At the HSE06 hybrid DFT level, n = 2 Ruddlesden–Popper Ba$_{3}$Hf$_{2}$S$_{7}$ shows an optical permittivity ε$_{opt}$ of 6.28, a refractive index of 2.51, a birefringence Δn of 0.084, an electronic zero-frequency reflectivity R(0) of 0.184 and an α$_{e}$ of 47.7 Å³ per formula unit.
At the MACE-MPA-0 (machine-learned potential) level, In6GaBi [P4/mmm] (+3% biaxial strain in the (100) plane, other dimensions held) shows an elastic strain energy of 9.536 meV atom⁻¹ and a half-trace of the in-plane stress tensor (compression negative) of 1.754 GPa.
At the r2SCAN meta-GGA level, orthorhombic PPrS [Pnma, orthorhombic] (at 600 K) shows a κ$_{L}$ of 2.9 W m-1 K-1, a lattice thermal conductivity κ$_{l}$ in the absence of isotopic disorder of 2.9 W m-1 K-1, a phonon thermal conductivity for a grain size of 100 nm of 2.2 W m-1 K-1, a lattice contribution to the thermal diffusivity of 1.6 mm²/s, a C$_{V}$ of 1.79 MJ/(m³ K) and a heat-capacity-weighted anharmonic phonon linewidth as a percentage of frequency of 2.2.
According to HSE06 hybrid DFT, the C–Al complex (C$_{Si}$–Al$_{Si}$) in beta-trisilicon tetranitride has a (-/0) defect level above the top of the valence band of 1.35 eV, a (-/0) defect level below the bottom of the conduction band of 4.42 eV, a (2-/-) defect level above the top of the valence band of 4.60 eV, a (2-/-) defect level below the bottom of the conduction band of 1.17 eV, a (3-/2-) defect level above the top of the valence band of 4.68 eV and a (3-/2-) defect level below the bottom of the conduction band of 1.10 eV.
In the lab, BaWO4 (I41/a) at ambient pressure shows a refractive index of 1.84. At the DFT (PBEsol) level, scheelite-type barium tungsten oxide [I4$_{1}$/a, tetragonal] (at 3 GPa) shows a min. optical phonon freq. at Γ (imag. as negative) of 56.00 cm⁻¹, a mean electronic dielectric constant ε$_{∞}$ of 3.675, a directionally averaged long-wavelength refractive index of 1.917 and a n$_{e}$ − n$_{o}$ of 0.006.
According to r2SCAN meta-GGA, a self-localized hole in trigonal potassium tellurate(IV) [P$\bar{3}$, trigonal] has a polaron stabilization energy of 0.63 eV, an E$_{t}$ − E$_{v}$ of 1.72 eV, a distortion energy E$_{dist}$ of 1.09 eV and a migration barrier of 0.20 eV.
According to r²SCAN+U and HSE06, Sr2HoMoO6 [P21/c, #14] has a total (electronic + ionic) dielectric constant of 28.
According to r2SCAN meta-GGA, tetragonal CaCoRhSi$_{2}$ [I$\bar{4}$m2, tetragonal] has a Drude plasma energy ħΩ_p of 4.32 eV, a r.m.s. Fermi speed of 6.11 ×10⁵ m/s, a ρ·λ of 16.4 ×10⁻¹⁶ Ω m², a minimum plasma frequency of 3.87 eV, a maximum Drude plasma frequency of 5.12 eV and an electrical resistivity times electron mean free path (ρ·λ) for transport along the best axis of 12.9 ×10⁻¹⁶ Ω m².
Experiment gives Tl4PbTe3 (I4/mcm) a band gap of 0.19 eV (tetragonal, single crystal, ellipsometry / UV-vis diffuse reflectance). At the QSGW with the vertex level, Tl4PbTe3 [I4/mcm] (on the r2SCAN+rVV10 structure) shows a computed minimum direct band gap of 0.80 eV.
At the r²SCAN+rVV10 level, monoclinic Pt(NH$_{3}$)$_{2}$(OH)Cl·H$_{2}$O [P2$_{1}$/c, monoclinic] shows a V$_{zz}$(Cl) of 18.0 ×10²¹ V/m², a chlorine electric field gradient (EFG) asymmetry parameter of 0.16, a Cl quadrupolar coupling constant C$_{Q}$ (absolute value) of 35.5 MHz and a highest-frequency Cl NQR line of 17.8 MHz.
According to r2SCAN meta-GGA, Ca3Ag9In2 [Immm] has an ε$_{2}$ at 0.5 eV excluding the intraband (Drude) term of 124, an ε$_{2}$ at 0.75 eV excluding the intraband (Drude) term of 83, an ε$_{2}$ at 1 eV excluding the intraband (Drude) term of 44, an ε$_{2}$ at 1.25 eV excluding the intraband (Drude) term of 27, an ε$_{2}$ at 1.5 eV excluding the intraband (Drude) term of 17 and an ε$_{2}$ at 2 eV excluding the intraband (Drude) term of 9.3.
At the r2SCAN meta-GGA level, YCu3O2(SeO3)2Cl [Pmmn] shows a net magnetic moment μ of 0.2 μB/atom.
According to HSE06 hybrid DFT, tetragonal AsBaGeSbSn [P4$_{2}$, tetragonal] has a computed minimum direct band gap of 0.66 eV, a density ρ of 5.49 g/cm^3 and an E$_{compound}$ − E$_{competing}$ phases of 52 meV atom⁻¹.
At the SevenNet-0 (machine-learned potential) level, trigonal Ga$_{2}$GeNi$_{2}$ [P$\bar{3}$m1, trigonal] shows a cell volume per atom of 14 Å^3/atom.
At the r2SCAN meta-GGA level, monoclinic Ag$_{5}$Ga$_{7}$ [C2/m, monoclinic] shows a bare Drude plasma energy of 5.76 eV, a smallest principal Drude plasma energy ħω_p of 4.83 eV, a position of the lowest plasmon resonance of 11.53 eV, a localized surface plasmon resonance quality factor −ε$_{1}$/ε$_{2}$ at 633 nm of 0.97, an opaque-surface solar absorptance α$_{sol}$ of 21 % and a visible light transmission (VLT) through a 10 nm film of 16 %.
According to r2SCAN meta-GGA, the orthorhombic La$_{2}$N$_{4}$W (010) surface [Fddd, orthorhombic] (10.6 Å film) has an E$_{vac}$ − E$_{VBM}$ of 4.2 eV.
At the DFT-LDA level, hexagonal TeTi$_{2}$ [P6$_{3}$/mmc, hexagonal] shows a cell volume per atom of 19 Å^3/atom.
At the HSEsol level, orthorhombic N$_{3}$Ti$_{4}$ [Cmmm, orthorhombic] shows a min. optical phonon freq. at Γ (imag. as negative) of 233.7 cm⁻¹.
According to r2SCAN meta-GGA, the orthorhombic GeNV$_{3}$ (010) surface [Cmcm, orthorhombic] (terminated by Ge over 2 V) has a surface formation energy of 2.4 J/m².
According to r²SCAN+rVV10, monoclinic OsTbTe$_{4}$Tm$_{4}$ [P2$_{1}$/m, monoclinic] has a ΔE$_{f}$ of -1.3 eV atom⁻¹.
At the r2SCAN meta-GGA level, orthorhombic CePdSn [Pnma, orthorhombic] shows a magnitude of the spin contribution to the cerium magnetic moment in the presence of SOC of 0.95 μB.
According to HSE06 hybrid DFT, W at the vanadium position in triclinic Ba$_{3}$O$_{18}$P$_{4}$V$_{2}$ [P$\bar{1}$, triclinic] (remark: further charges may be stable) has a (0/+) defect level above the top of the valence band of 2.06 eV and a (0/+) defect level below the bottom of the conduction band of 1.16 eV.
At the DD-RSH-CAM level, vanadium at the Ga position in tetragonal BaFGaO$_{4}$Sr$_{2}$ [I4/mcm, tetragonal] shows a (+/2+) defect level above the top of the valence band of 2.80 eV, a (+/2+) defect level below the bottom of the conduction band of 4.63 eV, a (0/+) defect level above the top of the valence band of 4.09 eV, a (0/+) defect level below the bottom of the conduction band of 3.34 eV and a (-/0) defect level above the top of the valence band of 6.17 eV.
According to r²SCAN+rVV10, monoclinic C$_{4}$H$_{4}$CoN$_{2}$O$_{6}$V$_{2}$ [C2/c, monoclinic] has an elastic stiffness constant C$_{46}$ of -1.0 GPa.
According to r²SCAN with HSE06 band edges, Ga on Ge's site in α-Ga4GeO8 [C2/m] has a (-/0) defect level above the top of the valence band of 1.33 eV and a (-/0) defect level below the bottom of the conduction band of 2.91 eV.
At the r2SCAN meta-GGA level, an electron trapped by its own lattice distortion in orthorhombic N$_{6}$OP$_{4}$ [Pnnm, orthorhombic] shows a polaron stabilization energy of 1.32 eV, an E$_{c}$ − E$_{t}$ of 3.89 eV, a distortion energy E$_{dist}$ of 2.57 eV and a migration barrier of 1.07 eV.
At the r²SCAN+rVV10 level, In(101) on N-ended TaN(10−12) (tungsten carbide structure) shows an interfacial work of separation of 1.24 J/m², a work of adhesion (limited to the metal's work of cohesion) of 1.03 J/m², a Young's contact angle of 0 degrees and an interface spacing of 1.72 Å.
At the r2SCAN meta-GGA level, VWCr2 [P4/mmm] shows a density ρ of 10.6 g/cm^3.
At the r2SCAN meta-GGA level, hexagonal DyGa$_{2}$ [P6/mmm, hexagonal] shows a bulk elastic modulus of 84 GPa.
According to r²SCAN+rVV10, triclinic C$_{24}$H$_{32}$CoN$_{10}$O$_{10}$ [P$\bar{1}$, triclinic] has a cell volume per atom of 9 Å^3/atom.
As measured, Ti3Au (Pm-3n) has a = 5.096 Å (A15, X-ray diffraction). At the r²SCAN0 level, β-Ti3Au [Pm-3n] shows a unit-cell parameter a of 5.075 Å.
At the r2SCAN meta-GGA level, the dilute limit of In doping in Cu3Ti-type Cu$_{3}$Sn (remark: it replaces Sn; with a chemical potential of 0.0 eV for the replaced atom) shows a solution energy relative to the elemental solute of -0.18 eV.